DFT results

| formula | symmetry | system | experiment | method | remark | result |
|---|---|---|---|---|---|---|
| hexagonal Mg(10-11)/C49 ZrSi<sub>2</sub>(021) stack | - | - | - | r2SCAN+rVV10 | - | work of separation W<sub>sep</sub> 1.91 J/m^2; d<sub>min</sub> (film–substrate) 2.59 Å; work function of Mg minus that of ZrSi<sub>2</sub> -1.03 eV |
| C4H6CoN14 | P-1 | - | - | DFT-HSE06 | - | computed direct band gap 3.64 eV |
| Cs<sub>2</sub>Ga<sub>2</sub>As<sub>2</sub>O | C2/m, No. 12 | - | - | DFT-PBEsol | doubtful | hole conductivity effective mass (directional harmonic mean) 0.454 mₑ |
| V<sub>5</sub>RhSi<sub>2</sub> | P-4m2, No. 115 | - | - | DFT-r2SCAN | - | SC gap 0.62 meV; relative variation of the superconducting energy gap Δ 48 %; London penetration depth λ<sub>L</sub> 64 nm; superconducting coherence length 71 nm; renormalized Sommerfeld coefficient γ<sub>0</sub>(1 + λ<sub>ep</sub>) 20 mJ/(K² mol of formula units); total density of states at E<sub>F</sub> (spin up + spin down) 0.69 per eV per atom |
| SrPtAuAl<sub>5</sub> | Imm2, No. 44 | - | - | DFT-r2SCAN | - | K<sub>0</sub> 90 GPa |
| theta-aluminium oxide | - | H<sub>i</sub>-F<sub>O</sub> pair | - | DFT-HSE06 | - | binding energy of the complex for Fermi energy at the valence band edge (positive means attraction) -0.47 eV; binding energy of the complex for Fermi energy at mid-gap (positive means attraction) -0.47 eV; binding energy of the complex for Fermi energy at the conduction band edge (positive means attraction) 0.03 eV; binding energy of the complex for neutral defects (positive means attraction) 4.01 eV |
| Cu<sub>2</sub>ZrF<sub>8</sub> | I222, No. 23 | - | - | r2SCAN+U | - | max. atomic-sphere spin moment m<sub>s</sub> 0.81 μ_B; energy of the lowest competing magnetic order relative to the lowest altermagnetic order -1.0 meV per magnetic atom |
| CuAs<sub>2</sub>O<sub>6</sub> | C2/c, No. 15 | - | - | DFT-r2SCAN | - | energy separation to the next valence band of the same spin 0.53 eV |
| sulphur | P3<sub>2</sub>21, No. 154 | +3% (11-20) biaxial strain | - | GW (G0W0@r2SCAN) | - | computed E<sub>g</sub> (direct) 3.921 eV |
| SiO<sub>2</sub>(100) (P4<sub>1</sub>2<sub>1</sub>2)/antiferroelectric PbZrO<sub>3</sub>(100) heterointerface | - | - | - | r2SCAN+rVV10 with HSE06 band edges | - | valence-band offset (SiO<sub>2</sub> minus PbZrO<sub>3</sub>) -3.80 eV; conduction-band offset (SiO<sub>2</sub> minus PbZrO<sub>3</sub>) 0.224 eV |
| CsBi<sub>2</sub>CuS<sub>4</sub> | Cmc2<sub>1</sub>, No. 36 | - | - | r2SCAN+rVV10 | - | E<sub>f</sub> -0.7 eV/atom |
| tetragonal MgF<sub>2</sub>(100)/cubic BaSnO<sub>3</sub>(100) heterointerface | - | - | - | r2SCAN+rVV10 with HSE06 band edges | - | valence-band offset (MgF<sub>2</sub> minus BaSnO<sub>3</sub>) -3.26 eV; conduction-band offset (MgF<sub>2</sub> minus BaSnO<sub>3</sub>) 3.79 eV |
| Sc<sub>4</sub>GaC<sub>2</sub>Bi | P-6m2, No. 187 | - | - | DFT-r2SCAN | - | maximum ρλ over the transport axes 446 ×10⁻¹⁶ Ω m² |
| manganese(II) selenide | P4/nmm, No. 129 | - | MnSe (F-43m): band gap 3.4 eV (film) | DFT-HSE06 | - | computed direct band gap 3.33 eV |
| NiAs-type chromium monotelluride | - | - | - | DFT-r2SCAN | - | reflectance at a wavelength of 450 nm 22 %; reflectance at a wavelength of 550 nm 19 %; reflectance at a wavelength of 633 nm 23 %; reflectance at a wavelength of 650 nm 26 % |
| SrAu<sub>2</sub>ZnSn | I-4m2, No. 119 | - | - | DFT-r2SCAN | - | modulus of rigidity (G) 19.0 GPa; Young's modulus 52.3 GPa; Poisson ratio 0.38; density 9.54 g/cc; bulk modulus (K) 70.7 GPa; universal anisotropy factor A<sub>U</sub> 0.67 |
| AgScSeS | Cm, No. 8 | - | - | DFT-r2SCAN | - | mean Ag on-site force constant 31 N/m; mean Sc on-site force constant 113 N/m; mean Se on-site force constant 104 N/m; mean S on-site force constant 104 N/m |
| MnTi(PO<sub>4</sub>)<sub>2</sub> | R3, No. 146 | - | - | DFT-HSE06 | - | computed energy gap 2.2 eV |
| CaAl2Si2-type BaMg<sub>2</sub>As<sub>2</sub> | - | - | - | PET-OMat-S (machine-learned potential) | - | cell volume per atom 28 Å³/atom |
| Ni(BF<sub>4</sub>)<sub>2</sub> | C2/c, No. 15 | - | - | r2SCAN+U+rVV10 shifted to the HSE06 gap | - | n<sub>∞</sub> 1.39; ε<sub>∞</sub> 1.93; RI at 589 nm 1.39; Δn (long-wavelength limit) 0.027; birefringence at 589 nm 0.029; V-number 110 |
| orthorhombic perovskite calcium zirconium sulfide | - | S<sub>i</sub>, in the growth regime where the defect forms most readily | - | r2SCAN with HSE06 band edges | - | energy of formation for net charge +6 with the electron chemical potential at the VBM -0.32 eV; energy of formation for net charge +3 with the electron chemical potential at the VBM 0.10 eV; energy of formation for net charge +2 with the electron chemical potential at the VBM 0.27 eV; energy of formation for net charge 0 with the electron chemical potential at the VBM 1.43 eV; energy of formation for net charge -2 with the electron chemical potential at the VBM 5.30 eV |
| PdSiSe3 | C2/m | - | - | r2SCAN+rVV10 shifted to the HSE06 gap | - | computed onset energy in excess of the band gap E<sub>g</sub> 0.28 eV; direct absorption edge (α = 10 μm⁻¹) 2.37 eV; absorption coefficient at 589 nm from direct transitions 0.76 per μm; photovoltaic efficiency limit of a 0.5 μm film from direct optical transitions 16.9 % |
| BaCu<sub>2</sub>Sb<sub>2</sub>Se<sub>6</sub> | P-1, No. 2 | - | - | r2SCAN+rVV10 | - | average Bader charge of Ba 1.49 e; average Bader charge of Cu 0.37 e; average Bader charge of Sb 0.98 e; average Bader charge of Se -0.70 e |
| Na<sub>2</sub>CdBr<sub>4</sub> | Cmmm, No. 65 | - | - | r2SCAN+rVV10 | - | ratio of bulk modulus to shear modulus 1.62; speed of longitudinal sound waves 2.88 km/s; transverse wave speed c<sub>T</sub> 1.67 km/s; Debye sound velocity v<sub>D</sub> 1.86 km/s; θ<sub>Debye</sub> 182 K; minimal lattice thermal conductivity (k<sub>min</sub>) 0.37 W/m·K |